Calculated properties

Q: What does r2SCAN+D3(BJ) give for Bi3InS6 [R3m] (ε_biax = +3% in the (0001) plane)?
A: The volume is 25.8 Å³/atom.

Task: estimate the EAM (force field) result for TiW [P4/nmm].
Answer: volume 16.7 Å³/atom

Q: What does r2SCAN+rVV10 give for Y4AgTe [P2_1/m]?
A: The volume is 27.6 Å³/atom.

Q: What does PET-OMAD-S (machine-learned potential) give for Mg2Hf4CN [P-3m1]?
A: The volume is 17.2 Å³/atom.

Task: estimate the Stillinger-Weber (force field) result for CdZn3SeTe2S [Pm].
Answer: volume 26.0 Å³/atom

Q: What does r2SCAN+rVV10 give for Y6GeTe3S2 [C2/m]?
A: The volume is 25.6 Å³/atom.

Task: estimate the r2SCAN+rVV10 result for CaScInCl6 [P-31c].
Answer: volume 29.3 Å³/atom

Task: estimate the vdW-DF3-opt1 result for MoWGe4 [Cmmm].
Answer: volume 15.0 Å³/atom

Q: What does DFT (r2SCAN) give for InMo4O6 [P4/mbm]?
A: The volume is 12.2 Å³/atom.

Q: What does r2SCAN+SOC give for Cu5In [P-6m2]?
A: The volume is 13.5 Å³/atom.

Task: estimate the CHGNet 0.3.0 (machine-learned potential) result for β-Cr2N (-2.4% axial strain in the [0001] direction).
Answer: volume 9.6 Å³/atom
When unstrained Cr2N (P-31m) is measured, the volume is 9.97 Å³/atom (diffraction).

Q: What does r2SCAN+rVV10 give for SrF [P4/nmm]?
A: The volume is 26.7 Å³/atom.

Q: What does r2SCAN+D3(BJ) give for rhombohedral Bi2Se3 [R-3m] (+2.4% axial strain in the [11-20] direction)?
A: The volume is 29.2 Å³/atom.
Measurements on unstrained Bi2Se3 (R-3m) find a volume of 28.38 Å³/atom (diffraction).

Q: What does DFT (LDA) give for AgAlSnTe3S [P1]?
A: The volume is 29.3 Å³/atom.

Q: What does DFT (r2SCAN) give for Na3BiO4 [P2/c]?
A: The volume is 12.9 Å³/atom.
Experimentally, it has a volume of 13.08 Å³/atom (diffraction).

Task: estimate the r2SCAN+rVV10 result for La4OsBr4 [C2/c].
Answer: volume 32.8 Å³/atom

Task: estimate the DFT (r2SCAN) result for NiGe [P2_13].
Answer: volume 12.7 Å³/atom
In the lab, NiGe (Pnma) shows a volume of 13.40 Å³/atom (diffraction).

Q: What does DFT-PBEsol give for CuIn3P2S2 [P-4m2]?
A: The volume is 23.0 Å³/atom.

Task: estimate the hybrid DFT (HSE06) result for VRh [Cmmm].
Answer: volume 13.2 Å³/atom
Measurements on VRh (P4/mmm) find a volume of 13.58 Å³/atom (diffraction).

Q: What does r2SCAN+U+rVV10 give for Ba2MnCl6 [P2_1/c]?
A: The volume is 27.6 Å³/atom.

Task: estimate the rMS-RPBEl result for RuCoNiAl3 [P4mm].
Answer: volume 12.3 Å³/atom

Task: estimate the hybrid DFT (HSE06) result for ordered Ge0.125Si0.875 [Cm].
Answer: volume 20.4 Å³/atom

Task: estimate the r2SCAN+rVV10 result for La7GaCl12 [R-3].
Answer: volume 30.6 Å³/atom

Q: What does DFT (r2SCAN) give for Mg3HfRh4 [R-3m]?
A: The volume is 15.3 Å³/atom.

Q: What does DFT-PBEsol give for Hf2NH2 [P-3m1]?
A: The volume is 9.6 Å³/atom.

Q: What does r2SCAN+rVV10 give for FeSi2 [Cmce]?
A: The volume is 12.1 Å³/atom.
When it is measured, the volume is 12.54 Å³/atom (diffraction).

Task: estimate the DFT (r2SCAN) result for MgAg2Cu [I4/mmm] (ε_biax = +1.2% in the (110) plane).
Answer: volume 16.2 Å³/atom

Q: What does DFT (r2SCAN) give for Co2MnGa [P4/mmm] (input structure: variant 1 in space group P4/mmm)?
A: The volume is 11.7 Å³/atom.

Q: What does PBEsol+U give for AuVF6 [R-3] (+2% axial strain in the [0001] direction)?
A: The volume is 13.1 Å³/atom.

Q: What does r2SCAN+D3(BJ) give for Sc2N [P6_3mc]?
A: The volume is 15.8 Å³/atom.

Q: What does DFT (r2SCAN) give for Ag3AuS2 [I4_132]?
A: The volume is 19.5 Å³/atom.
As measured, Ag3AuS2 (P4132) has a volume of 19.13 Å³/atom (diffraction).

Q: What does r2SCAN+rVV10 give for Rb2NaGaBi2 [Ibam]?
A: The volume is 36.0 Å³/atom.